Simulation summary

Crystal, Symmetry, Case, observed, Theory, Result
TiV4O6, "P-31m, #162", -, -, r²SCAN+U, ρ_calc 5.16 g cm⁻³; formation energy ΔEcp relative to the most competing phases 61 meV per atom
Th2Rh2Pb, Immm, -, -, r²SCAN, E_f -0.8 eV/atom
ordered Sc0.5Al0.5N, "R-3m, #166", -, -, GGA-PBEsol, static εr 31
epsilon-titanium hydride, -, -, -, r²SCAN, spin polarization of the current (negative for minority spin) 0.0 %
BN (boron nitride), "P-6m2, #187", "sheet, 2-layer stack", -, LDA, CBM effective mass 0.50 m₀
LiSrSb, Pnma, -, -, r²SCAN, largest principal effective mass of holes 0.80 m₀; VB1–VB2 splitting at the VBM 0.15 eV; closest approach in energy of the next band to the lowest conduction band in the vicinity of the CBM 0.45 eV; smallest energy separation to the next band among states near the valence band maximum 0.10 eV; mean m* of the heavier charge carrier (r²SCAN) 0.44 m₀
GaBAs2, "P-4m2, #115", -, -, PET-OMat-S (machine-learned potential), cell volume per atom 19 Å³/atom
KNa2Cu3Sb2, "R-3m, #166", -, -, r²SCAN, calculated band gap 0.7 eV
Ra2CoMoO6, Fm-3m, -, -, r²SCAN+U, magnetic moment per atom 0.0 Bohr magnetons per atom
AlP3O9 (aluminum metaphosphate), "C2/c, #15", -, -, DD-r²SCANH, calculated band gap 10.4 eV
GdH2Br, "R-3m, #166", -, -, r²SCAN+rVV10, cell volume per atom 16 Å³/atom
cubic BAs, F-43m, -, -, WC, CBM effective mass 0.30 m₀
delafossite CuAlO2, R-3m, at 12 GPa, "CuAlO2 (R-3m) at ambient pressure: electronic permittivity = 5.1 (single crystal, in the basal plane, fit to refractive-index dispersion from interference fringes); CuAlO2 (delafossite, R-3m) at ambient pressure: thermal conductivity = 3.5 W/(m K) (298 K)", GGA-PBEsol, minimum optical phonon frequency ω_min at the Γ point (imaginary modes negative) 144.6 cm⁻¹; average high-frequency dielectric constant 5.817; isotropic average of the lattice thermal conductivity tensor at 300 K 87.43 W/m·K; lattice contribution to the thermal conductivity normal to the c axis at 300 K 84.66 W/m·K; lattice contribution to the c-axis thermal conductivity at 300 K 92.96 W/m·K; mean κ_lat of the monoisotopic crystal at T = 300 K 89.01 W/m·K
LuFeO3, "R3c, #161", -, "LuFeO3 (orthoferrite, Pnma): saturation moment per atom = 0.0108 μB (in a saturating field, weak ferromagnetic moment of canted antiferromagnet)", r²SCAN+U, magnetic moment per atom 0.0 Bohr magnetons per atom
K4PtTeSe4, "Pmmm, #47", -, -, r²SCAN+rVV10, cell volume per atom 28 Å³/atom
RhCuAl2, "Fm-3m, #225", -, -, r²SCAN, bulk resistivity at room temperature 11 micro-ohm cm